Calculated properties

Formula; Space group; System; Method; Remark; Highest phonon wavenumber at q = 0 (without LO–TO splitting) [cm^-1]; expt.
NaAlBrCl3; Cm; -; r2SCAN+rVV10; without LO-TO splitting; 484; -
C1 Ca2 F2 N2; C2/m; -; HSE06 hybrid DFT; without LO-TO splitting; 2090; -
HfMoC; P3m1; -; r2SCAN meta-GGA; without LO-TO splitting; 620; -
C3 Hf2 Ti1; P-3m1; -; r2SCAN meta-GGA; without LO-TO splitting; 689; -
Al1 B1 P2; P-4m2; -; PET-OMat-S (machine-learned potential); without LO-TO splitting; 670; -
RbBiS2; R-3m; -; r2SCAN+rVV10; without LO-TO splitting; 257; -
B2 MgAg; Pm-3m; -; DFT (PBEsol); without LO-TO splitting; 209; -
B2 TiRu; -; -; DFT (PBEsol); without LO-TO splitting; 229; -
ScAl2N3; I-4m2; -; PET-OMAD-S (machine-learned potential); without LO-TO splitting; 736; -
zinc-blende AlAs; -; +1.5% uniaxial strain along [001]; DFT-LDA; without LO-TO splitting; 362; unstrained AlAs (zinc blende, F-43m): highest zone-centre phonon 363 cm⁻¹ (Raman)
carobbiite (KF); -; -; DFT-LDA; without LO-TO splitting; 212; highest zone-centre phonon 185.8 cm⁻¹
B2 N1 P1; P3m1; +2% biaxial strain in the (11-20) plane; DFT (PBE); without LO-TO splitting; 903; -
metacinnabar (HgS); -; -; DFT (PBEsol); without LO-TO splitting; 167; HgS (F-43m): highest zone-centre phonon 177 cm⁻¹ (film, optical spectra)
Ba3 Ca1 O6 Sr2; Pmm2; -; r2SCAN meta-GGA; without LO-TO splitting; 507; -
matlockite-type SrFBr; P4/nmm; -; PET-OMAD-S (machine-learned potential); without LO-TO splitting; 282; -
O1 Pb1; P4/nmm; -; r2SCAN meta-GGA; without LO-TO splitting; 410; -
scheelite CaWO₄; -; -; PET-OMAD-S (machine-learned potential); without LO-TO splitting; 897; highest zone-centre phonon 910 cm⁻¹ (spontaneous Raman)
Ga2 N1 P1; P-4m2; -; PET-OMAD-S (machine-learned potential); without LO-TO splitting; 511; -
hcp Lu; -; at 1.5 GPa; DFT (PBEsol); without LO-TO splitting; 133; -
Al2 Cu1; I4/mmm; on the lattice of RuAl2; DFT (PBEsol); without LO-TO splitting; 383; -
L11 PtAg; R-3m; -; DFT (PBEsol); without LO-TO splitting; 190; -
Pd2Co3NiO6; C2/m; -; PET-OMat-S (machine-learned potential); without LO-TO splitting; 691; -
H4 Na2 O5 Zr3; R3m; -; r2SCAN+rVV10; without LO-TO splitting; 1458; -
Al2 As2 Cs2 O7; Imm2; -; r2SCAN meta-GGA; without LO-TO splitting; 941; -